Computed values

TiMo [Pm-3m, cubic] by rev-vdW-DF2 → volume 15.5 Å³/atom
Tl2Sn2S3 [C2/c, monoclinic] by DFT-r2SCAN → density 6.14 g/cm³, energy above competing phases -14 meV/atom, cohesive energy 3.27 eV/atom; vs experiment: Tl2Sn2S3 (monoclinic): density 6.54 g/cm³
LiScCu2Sb2 [P-4m2, tetragonal] by DFT-HSE06 → energy of formation -0.61 eV/atom
Li2NdCd [Fm-3m, cubic] by DFT-r2SCAN → bulk modulus 36 GPa
Ac3SbSe3 [C2, monoclinic] by r²SCAN+rVV10 → volume 31.0 Å³/atom
Ca2N [R-3m, rhombohedral], +1.5% (0001) biaxial strain, out-of-plane dimension fixed by revPBE → lowest optical phonon at the zone centre (negative if imaginary) 160.4 cm⁻¹
CoSn2 [I4/mcm, tetragonal] by DFT-r2SCAN → density 9.04 g/cm³, energy above competing phases 112 meV/atom, cohesive energy 3.64 eV/atom, states at Fermi level 0.29 per eV per atom
Y2BiAs [P4/mmm, tetragonal] by DFT-PBEsol → density of states within about 0.4 eV of the Fermi level 0.129 states/eV per atom, shear modulus (Hill average) 41.52 GPa, Young's modulus (Hill average) 103.8 GPa, highest zone-centre vibration of the computed cell 192.3 cm⁻¹, energy of mixing from YAs and YBi in the Fm-3m structure 91.28 meV/atom, Poisson's ratio (Hill average) 0.251
CsCl-type RuGa by DFT-r2SCAN → density 10.52 g/cm³, energy above competing phases 5 meV/atom, cohesive energy 4.89 eV/atom, states at Fermi level 0.88 per eV per atom
BaZnOS [Cmcm, orthorhombic] by DFT-HSE06 → calculated band gap 3.41 eV; vs experiment: band gap 3.9 eV (powder, diffuse reflectance)
Bi2InPSe3 [P3m1, trigonal] by PBE with spin-orbit coupling → valley splitting of the valence edge in PBE 0.000 meV
BaBe2N2 [I4/mcm, tetragonal], in the unit cell of SrBe2N2 by LAK → hole mass (harmonic mean over directions) 1.347 m_e
NbWB2 [Amm2, orthorhombic], pH: 7 by a Pourbaix diagram (r²SCAN, with tabulated energies of ions and oxides) → driving force to decompose in water at pH 7 and 1.23 V 7.06 eV per atom, share of its atoms other than O and H that dissolve or leave as gas at pH 7 and 1.23 V 75 %, volume of the solids with oxygen that it turns into at pH 7 and 1.23 V, over its own 1.0
SiSeS [Ima2] by PET-MAD-S 1.6+D3(BJ) (machine-learned potential) → volume 26.4 Å³/atom
Sr3MnNb2O9 [P321, trigonal] by r²SCAN+U → energy of formation -3.14 eV/atom
GaAl2P2Sb [I-4m2, tetragonal] by PET-OMat-S+D3(BJ) (machine-learned potential) → energy of formation -0.29 eV/atom
ScC2 [P6/mmm, hexagonal] by PET-OMAD-S (machine-learned potential) (remark: doubtful: it relaxed to a cell whose proportions differ from the given one's by over 8%) → volume 8.3 Å³/atom
BaSrScSbO6 [I-4, tetragonal] by DFT-HSE06 → calculated band gap 5.62 eV
Cd3AsI3 [Pm] by DFT-HSE06 → calculated least direct gap 1.85 eV
CuAu-ordered GaAlAs2 [P-4m2], -1.2% uniaxial strain along [001] by DFT-PBEsol → shear modulus (Hill average) 41.21 GPa, Young's modulus (Hill average) 103.8 GPa, elastic constant C11 133.9 GPa, elastic constant C12 28.78 GPa, elastic constant C13 54.03 GPa
Tl2InAlTe4 [I-42m, tetragonal] by r²SCAN+rVV10 → volume 31.9 Å³/atom
defect chalcopyrite ZnIn2Se4 by DFT-PBEsol → elastic constant C33 50.22 GPa, elastic constant C44 25.33 GPa, Poisson's ratio (Hill average) 0.267, longitudinal speed of sound in a polycrystal 3.300 km/s, transverse speed of sound in a polycrystal 1.860 km/s, elastic Debye temperature 206.6 K
SrGe2S5 [C2, monoclinic] by DFT-r2SCAN → volume 24.6 Å³/atom
CrPSe3 [C2/m, monoclinic] by r²SCAN+rVV10 → energy of formation -0.40 eV/atom